DFT results

When orthorhombic CaCl$_{2}$·H$_{2}$O [#62] is calculated with r²SCAN+rVV10, the enthalpy of formation is -1.96 eV/atom. In the lab, CaCl2(H2O)1 (phase not stated) shows a formation enthalpy of -1.916 eV/atom (single crystal, 298 K).

We ran PBE0 on CsOH [Cmc21] and found that its computed energy gap is 6.04 eV.

When tetragonal Ba$_{2}$FeReO$_{6}$ [#139] is calculated with r²SCAN+U, the Fe magnetic moment is 3.46 μB and the Re magnetic moment is -0.43 μB.

We ran r²SCAN+U on rhombohedral Ni$_{2}$FePaO$_{6}$ [#146] and found that its m$_{e}$* is 23.00 m0.

We ran PET-MAD-S 1.6 (machine-learned potential) on orthorhombic CsKPdCl$_{4}$ [#47] (-3% biaxial strain parallel to (001)) and found that its E(ε) − E(0) is 5.842 meV per atom and its ⟨σ$_{∥}$⟩ (tension positive) is -0.990 GPa.

We ran r²SCAN+D3(BJ) on orthorhombic C$_{5}$H$_{5}$Br$_{2}$N [#29] (at 4.5 GPa) and found that its maximum first-shell N–neighbour separation r$_{max}$ is 1.059 angstrom and its ΔV/V$_{0}$ is -17.28 %.

We ran r²SCAN on HfTaCAs [P-3m1] and found that its reflectivity (450 nm) is 41 %, its reflectivity (550 nm) is 48 %, its reflectivity (633 nm) is 53 % and its reflectivity (650 nm) is 54 %.

We ran r²SCAN on monoclinic MgPd$_{8}$P$_{2}$ [#12] and found that its Pd 4d projected DOS at the Fermi level (states/eV per Pd atom) is 0.22 and its P 3p projected DOS at the Fermi level (states/eV per P atom) is 0.37.

When La4CoO8 [C2/c] is calculated with r²SCAN+U, the second-order elastic constant C$_{46}$ is -0.2 GPa.

We ran r²SCAN on HfTiZnC [R3m] and found that its ρλ product along the least favorable axis is 23.6 ×10⁻¹⁶ Ω m².

We ran r²SCAN shifted to the HSE06 gap on Sr3Ga2O5Cl2 [P212121] and found that its RI at 589 nm (along a) is 1.75, its n (E ∥ b, λ = 589 nm) is 1.76 and its refractive index n$_{c}$ at 589 nm is 1.76.

We ran r²SCAN+U on thortveitite-type Cu$_{2}$As$_{2}$O$_{7}$ and found that its AFM ordering temperature (T$_{N}$) is 33 K, its magnetic ordering temperature in the mean-field approximation is 56 K, its T$_{CW}$ is -52 K, its energy width of the spin-wave spectrum is 29 meV, its fastest spin-wave speed is 11 km/s and its minimum spin-wave velocity is 5.7 km/s. Experiment gives Cu2As2O7 (C2/c) a Néel temperature of 10 K (roughly, from the magnetic susceptibility, on a single crystal).

We ran r²SCAN on RbThBS4 [P21/m] and found that its Th NQCC (absolute value) is 1968 MHz, its maximum thorium nuclear quadrupole resonance (NQR) frequency is 531 MHz, its electric field gradient (EFG) V$_{zz}$ at boron nuclei is 0.31 ×10²¹ V/m², its asymmetry parameter η of the B EFG tensor is 0.37, its B NQCC (absolute value) is 0.302 MHz and its maximum boron nuclear quadrupole resonance (NQR) frequency is 0.155 MHz.

We ran r²SCAN on the Mössbauer signal from 119Sn nuclei in monoclinic K$_{2}$Cr$_{2}$SnS$_{6}$ [#12] and found that its tin isomer shift referenced to SnO$_{2}$ or CaSnO$_{3}$ is 1.23 mm/s, its quadrupolar splitting for Sn is 0.23 mm/s, its electric field gradient (EFG) V$_{zz}$ at tin nuclei is -2.57 ×10²¹ V/m² and its asymmetry parameter η of the Sn EFG tensor is 0.70.

When Hf3Ni2Cu4 [P-62m] is calculated with r²SCAN, the position of the reflectivity dip is 570 nm and the reflectivity at the dip is 47 %.

We ran r²SCAN on monoclinic Hf$_{2}$TiNi$_{4}$As$_{4}$ [#6] and found that its density of states at the Fermi energy is 0.21 per eV per atom.

When Fe on the Pt site in a sheet of PtS$_{2}$ (doped with 25% iron) is calculated with GGA-PBEsol, the net spin magnetic moment per cell is 2 μB and the max. atomic spin moment m$_{s}$ is 1.771 μB.

When orthorhombic KAg$_{11}$V$_{4}$O$_{16}$ [#61] is calculated with PBE0, the lattice parameter a is 10.452 angstrom, the b-axis length is 17.167 angstrom and the c-axis lattice parameter is 10.743 angstrom.

We ran r²SCAN+rVV10 on the orthorhombic YCrO$_{3}$(100)/SiC(110) (F-43m) interface and found that its work per unit area to separate the interface into two free surfaces is 3.54 J/m², its closest atomic contact across the interface is 1.67 angstrom and its interface dipole Δ is -1.91 eV.

When triclinic C$_{11}$H$_{9}$NO$_{2}$Se [#2] is calculated with r²SCAN+rVV10, the avg. Bader vol. (C) is 11.2 Å^3, the avg. Bader vol. (H) is 6.1 Å^3, the avg. Bader vol. (O) is 19.3 Å^3, the avg. Bader vol. (N) is 16.4 Å^3 and the avg. Bader vol. (Se) is 11.6 Å^3.

We ran HSE on tetragonal Na$_{2}$RaU$_{2}$O$_{7}$ [#139] and found that its computed energy gap is 3.81 eV.

When tetragonal CdCN$_{2}$ [#122] is calculated with r²SCAN+rVV10, the enthalpy of formation is 0.03 eV/atom.

We ran r²SCAN on monoclinic Ba$_{2}$CaBi$_{2}$CuF$_{14}$ [#15] and found that its absolute value of the spin moment μ$_{S}$ at the Cu site (SOC included) is 0.77 μB and its net spin moment μ$_{S}$ from a spin-orbit calculation is 1.00 μB per formula unit.

When grossular (Ca$_{3}$Al$_{2}$Si$_{3}$O$_{12}$) is calculated with vdW-DF-cx, the enthalpy of formation is -3.19 eV/atom. As measured, Ca3Al2Si3O12 (Ia-3d) has a formation enthalpy of -6638.3 kJ/mol (grossular, 298 K).